Calculated properties

rhombohedral Y2MnSnO6 [#146]
functional: r2SCAN+U
average self-force constant of Y: 230 N/m
average self-force constant of Mn: 131 N/m
average self-force constant of Sn: 416 N/m
average self-force constant of O: 174 N/m

half-Heusler LuNiSb [F-43m], at 300 K
functional: r2SCAN
lattice thermal conductivity κL: 11 W/(m·K)
isotopically pure lattice thermal conductivity: 11 W/(m·K)
lattice thermal conductivity at a crystallite size of 100 nm: 6.8 W/(m·K)
lattice contribution to the thermal diffusivity: 5.7 mm²/s
volumetric heat capacity at constant volume: 1.97 MJ/(m³ K)
heat-capacity-weighted mean anharmonic linewidth relative to frequency (%): 0.78
experiment: thermal conductivity 5.9 W/(m K) (polycrystal, 300 K, less the electrons' part, laser flash)

CaRh2GeSi [P4/nmm]
functional: r2SCAN
Ca 3d partial density of states at the Fermi level per eV per Ca atom: 0.34
Rh 4d partial density of states at the Fermi level per eV per Rh atom: 0.35
Ge 4s partial density of states at the Fermi level per eV per Ge atom: 0.040
Ge 4p partial density of states at the Fermi level per eV per Ge atom: 0.45
Si 3p partial density of states at the Fermi level per eV per Si atom: 0.29

In0.5625Ga0.4375As/In0.1875Al0.8125As0.75Sb0.25 (substrate: InP(001))
functional: HSE06 + SOC
CBO (second layer − the first layer): 0.904 eV
VBO (first layer − the second layer): 0.127 eV
calculated energy gap of the first layer: 0.601 eV
calculated energy gap of the second layer: 1.63 eV

rhombohedral InRhTe2 [#166]
functional: r2SCAN
remark: without LO-TO splitting
highest-frequency Γ mode without LO–TO splitting: 183 1/cm

tetragonal Zr2RuPtBi2 [#122], at T = 300 K
functional: r2SCAN
frequency at 50% cumulative lattice thermal conductivity: 47 1/cm
frequency at 90% cumulative lattice thermal conductivity: 90 1/cm

Fe2NiRuP2 [Pmc21]
functional: r2SCAN
mean Bader atomic volume of iron: 9.6 Å³
mean Bader atomic volume of nickel: 9.6 Å³
mean Bader atomic volume of ruthenium: 13.9 Å³
mean Bader atomic volume of phosphorus: 12.7 Å³

tetragonal Li4Au5 [#139]
functional: r2SCAN
worst-axis ρ0λ: 21.8 ×10⁻¹⁶ Ω m²

rhombohedral NbTi2Se6 [#148]
functional: PBEsol
remark: doubtful: it includes the strain energy of another functional's geometry
ΔHf: -1.00 eV per atom

Zn2SeS [R3m]
functional: r2SCAN
highest linear electro-optical (Pockels) coefficient: 2.45 pm/V
maximum electro-optic figure of merit n³r: 35.1 pm/V
largest electro-optic n³r normalised to the permittivity along the field: 3.89 pm/V

orthorhombic InAlP2 [#26]
functional: r2SCAN+rVV10
ΔHf: -0.53 eV per atom

Bi2InS4F [C2/m]
functional: r2SCAN
in-plane me*: 0.84 m₀
m*_DOS (electrons): 1.2 m₀
NC (300 K): 3.3e+19 per cm³
gap to the next-higher conduction band: 0.66 eV
hole effective mass mp*: 1.3 m₀
in-plane hole effective mass: 1.4 m₀

PdAuZn6 [P4/mmm]
functional: r2SCAN
closest Pd–Zn contact distance: 2.70 Å
shortest Zn–Zn distance: 2.70 Å
closest Au–Zn contact distance: 2.72 Å

trigonal Cs2Li12Te7 [#147]
functional: r2SCAN+rVV10
cell volume per atom: 25.0 Å3/atom

trigonal HgAlSBr [#156]
functional: LDA
frequency of the lowest Γ-point optical mode (negative values denote imaginary frequencies): 24.54 1/cm

orthorhombic Ta3W2Mo3 [#47]
functional: r2SCAN
mean Bader atomic volume of tantalum: 14.9 Å³
mean Bader atomic volume of tungsten: 18.6 Å³
mean Bader atomic volume of molybdenum: 16.6 Å³